DFT results

[phonons alone in PBEsol, at 300 K] C1 Ho1 Ru2 Si1 (Cmcm, no. 63): electron mean free path λ (300 K) = 4.9 nm
[r²SCAN] Cr3 Mo2 W1 (Cmmm, no. 65): real part of the dielectric constant at a wavelength of 633 nm = 7.0, dielectric loss factor ε″ at 633 nm wavelength = 35
[GW (G₀W₀@r2SCAN)] Ca3 Hf1 O7 Ti1 (I4mm, no. 107), under 12 GPa pressure: calculated E_gap = 3.87 eV
[r²SCAN] Co1 La2 Ru1 Si2 (P-4m2, no. 115): Im ε_inter at ħω = 3 eV = 13, Im ε_inter at ħω = 5 eV = 7.7
[BEEF-vdW] L12 TaRh3 (remark: without LO-TO splitting): top zone-centre optical mode = 220 cm^-1
[r²SCAN] B6As (boron subarsenide) (Pmna, no. 53): calculated E_gap = 1.00 eV [experimental value: B6As (R-3m): band gap = 3.37 eV (294 K, photoluminescence)]
[r²SCAN] Bi2 Li3 Sm1 (P-3m1, no. 164): real part of the dielectric constant at a wavelength of 633 nm = 8.8, dielectric loss factor ε″ at 633 nm wavelength = 16
[HSE06] Ba3SiBr2 (C2/m): calculated direct band gap = 0.66 eV, calculated fundamental gap including spin–orbit effects = 0.51 eV
[r2SCAN + spin-orbit coupling] Na4Cd3(CO3)4(OH)2 (P21/c, no. 14): spin-orbit-induced spin splitting in the valence band = 0.00 meV, α (VB spin splitting) = 0.00 eV Å, spin splitting of the conduction band = 0.00 meV, coefficient α of the linear-in-k spin splitting in the conduction band = 0.00 eV Å
[r²SCAN] Cu2 La2 Sn1 (Cmmm, no. 65): calculated fundamental gap including spin–orbit effects = 0.00 eV
[r²SCAN] Al1 Bi2 O6 Sc1 (P21/c, no. 14): frequency of the most intense IR-active phonon = 41 cm^-1, infrared intensity I_IR of the strongest IR-active phonon = 1615 km/mol, total IR intensity = 12306 km/mol, highest polar LO phonon frequency = 637 cm^-1
[r²SCAN] In3 O7 P1 (R3m, no. 160): E_above_hull = 70 meV atom⁻¹, atomisation energy per atom = 4.77 eV per atom, ρ = 5.29 g cm⁻³
[r²SCAN] Co1 Sc1 Zn1 Zr1 (F-43m, no. 216): net magnetic moment μ = 0.15 μB per atom
[r²SCAN] In4 Ni1 Rh3 (I4/mmm, no. 139): number of 5p electrons per indium atom in filled states = 2.1, centroid of the occupied In 5p PDOS (E_F = 0) = -4.21 eV
[BEEF-vdW] Mg3 Ni1 Sc4 (Im-3m, no. 229): calculated E_gap = 0.00 eV
[HSE06] C20H28CuNa2O26 (C2/m, no. 12): calculated E_gap = 3.57 eV
[r²SCAN] O12 Tl2 W3 Zr1 (R-3m, no. 166): effective mass of electrons = 1.50 m_e
[r²SCAN] Rh4 Sc3 Ti1 (P4/mmm, no. 123): worst-axis resistivity scaling figure of merit ρ_0 × λ = 16.9 ×10⁻¹⁶ Ω m²
[r²SCAN] orthorhombic yttrium tungstate, self-trapped hole polaron: self-trapping energy = 0.67 eV, E_t − E_v = 1.63 eV, lattice distortion energy = 0.96 eV, hopping energy barrier E_hop = 0.26 eV
[r²SCAN] Ag1 Sn2 Sr8 (C2/m, no. 12): volume magnetization μ_0M = 0.039 T, spin polarization at E_F = 51 %
[r²SCAN] La1 Pt9 Sr2 (R-3m, no. 166): partial DOS of Sr 4d states at E_F per eV and Sr atom = 0.17, partial DOS of La 5d states at E_F per eV and La atom = 0.30, partial DOS of La 4f states at E_F per eV and La atom = 0.059, partial DOS of Pt 5d states at E_F per eV and Pt atom = 0.60
[r²SCAN] PuPd5 (Cmmm): Pu spin moment magnitude (with SOC) = 3.98 μB, spin contribution to the total magnetic moment with SOC = 4.04 μB per formula unit
[HSE06+BSE] C7H6N4S (P-1, no. 2): E_b^exc of the direct-exciton ground state = 1.254 eV, energy of the lowest optically active exciton = 1.675 eV
[r²SCAN] Al3 La2 Pt1 (R-3m, no. 166): electric field gradient V_zz at La = 6.73 ×10²¹ V/m², lanthanum electric field gradient (EFG) asymmetry parameter = 0.00, La NQCC (absolute value) = 33.5 MHz, highest-frequency La NQR line = 7.18 MHz, electric field gradient V_zz at Al = 1.34 ×10²¹ V/m², aluminum electric field gradient (EFG) asymmetry parameter = 0.01
[HSE06] MgAuSb (F-43m): calculated E_gap = 0.00 eV
[r²SCAN] Co1 Sn1 Tb1 (Pnma, no. 62): rigidity modulus = 48.9 GPa, E = 121 GPa, Poisson's ratio = 0.24, ρ = 8.82 g cm⁻³, B = 76.1 GPa, A_U = 0.42
[r²SCAN] Ca5 In1 Pt2 (I4/mcm, no. 140): Im ε_inter at ħω = 0.5 eV = 58, Im ε_inter at ħω = 0.75 eV = 36, Im ε_inter at ħω = 1 eV = 29, Im ε_inter at ħω = 1.25 eV = 25, Im ε_inter at ħω = 1.5 eV = 26, Im ε_inter at ħω = 2 eV = 14
[r²SCAN] O1 Si1 Y1 (R-3m, no. 166): bulk-to-shear modulus ratio = 1.61, longitudinal wave speed c_L = 6.96 km/s, v_t = 4.06 km/s, Debye-averaged speed of sound = 4.50 km/s, Debye characteristic temperature = 519 K, minimum lattice thermal conductivity = 1.3 W/(m·K)
[r²SCAN] B2 Pd6 Sn1 (C2/m, no. 12): mean Bader basin volume V_Bader of Pd = 16.6 Å^3, mean Bader basin volume V_Bader of Sn = 17.7 Å^3, mean Bader basin volume V_Bader of B = 6.5 Å^3
[r²SCAN] InGa3O6 (Cm), at 300 K: κ_L = 4.0 W/(m·K), isotopically pure lattice thermal conductivity = 4.0 W/(m·K), lattice thermal conductivity at a crystallite size of 100 nm = 3.1 W/(m·K), thermal diffusivity of the lattice = 1.5 mm²/s, ρc_v = 2.68 MJ/(m³ K), heat-capacity-weighted anharmonic linewidth (% of frequency) = 2.8
[PBEsol] Mg3 Mo1 N4 (10-1) surface (P-1, no. 2): surface energy per unit area = 0.96 J m-2
[r²SCAN] M-neodymium orthoniobate: rigidity modulus = 48.9 GPa, E = 130 GPa, Poisson's ratio = 0.33, ρ = 6.22 g cm⁻³, B = 114 GPa, A_U = 1.9